{"compound": "ZnHf2Sc", "space_group": "No. 139", "method": "DFT (r2SCAN)", "volume [Å³ per atom]": 20.4}
{"compound": "W2AlInO8", "space_group": "Cm", "method": "LAK", "remark": "doubtful: it includes the strain energy of another functional's geometry", "formation energy [eV per atom]": -2.45}
{"compound": "CuPt3Sc3Ge2", "space_group": "No. 157", "system": "Zr substitutional on Sc (ZrSc), substituted fraction x = 1/9", "method": "vdW-DF3-opt1", "density of states within about 0.4 eV of the Fermi level [states/eV per atom]": 0.554}
{"compound": "Th3P4-type trihafnium tetranitride", "method": "DFT (r2SCAN)", "cohesive energy with spin-orbit coupling [eV/atom]": 7.10}
{"compound": "CoNbTi2", "space_group": "No. 123", "method": "DFT-LDA", "remark": "doubtful: it includes the strain energy of another functional's geometry", "formation energy [eV per atom]": -0.20}
{"compound": "zinc-blende gallium monoarsenide", "space_group": "No. 216", "system": "N–Li defect pair (N_As–Li_i)", "method": "hybrid DFT (HSE06)", "remark": "the host may rearrange around N_As–Li_i(-1)", "net spin moment (charge -1) [μB]": 0}
{"compound": "orthorhombic bismuth metasilicate", "space_group": "No. 36", "system": "N substitutional on O (NO), 4a site at (0, 0.48, 0.7)", "method": "hybrid DFT (HSE06)", "transition level above valence band (+3/+2) [eV]": 0.11, "transition level below conduction band (+3/+2) [eV]": 3.91, "transition level above valence band (0/-1) [eV]": 1.32, "transition level below conduction band (0/-1) [eV]": 2.70}
{"compound": "strontium dinitrate (Sr(NO3)2)", "space_group": "No. 205", "method": "optB86b-vdW", "bulk modulus [GPa]": 37, "experimental value": "bulk modulus 33.7 GPa (at 293 K)"}
{"compound": "Ta2Bi4O11", "space_group": "No. 2", "method": "DFT (r2SCAN)", "electronic permittivity": 5.67, "ionic permittivity": 60.9, "refractive index": 2.38, "birefringence": 0.084, "reflectance below the gap": 0.167, "electronic polarisability [Å³ per formula unit]": 36.0}
{"compound": "RhTi10Sb5", "space_group": "No. 97", "method": "DFT (r2SCAN)", "permittivity at 633 nm (ε1)": -0.21, "permittivity at 633 nm (ε2)": 14}
{"compound": "KC6HO4Cl2·2H2O", "space_group": "P21/c", "method": "r2SCAN+rVV10", "energy above hull [meV/atom]": 228, "cohesive energy [eV/atom]": 4.75, "density [g/cm³]": 2.06}
{"compound": "Al3Zn2CuY3", "space_group": "No. 189", "method": "SCAN", "density of states within about 0.2 eV of the Fermi level [states/eV per atom]": 0.492}
{"compound": "Ce3Na5Se8", "space_group": "No. 166", "method": "r2SCAN+rVV10", "volume [Å³ per atom]": 26.2}
{"compound": "Fr2Li2P2Se6", "space_group": "C2/m", "method": "r2SCAN+rVV10", "electrons per atom (filled shells, P 3p)": 3.0, "electrons per atom (filled shells, Se 4p)": 4.7, "band centre from the valence band top (filled shells, Se 4p) [eV]": -1.92}
{"compound": "PuAc2K3O6", "space_group": "No. 12", "method": "DFT (r2SCAN)", "electron mass (at 5° from a) [m_e]": 0.87, "electron mass (at 5° from the normal to the ab plane) [m_e]": 1.1, "electron mass (along b) [m_e]": 1.9}
{"compound": "Al2Ga2N3P", "space_group": "No. 8", "method": "DFT (PBEsol)", "bulk modulus [GPa]": 144}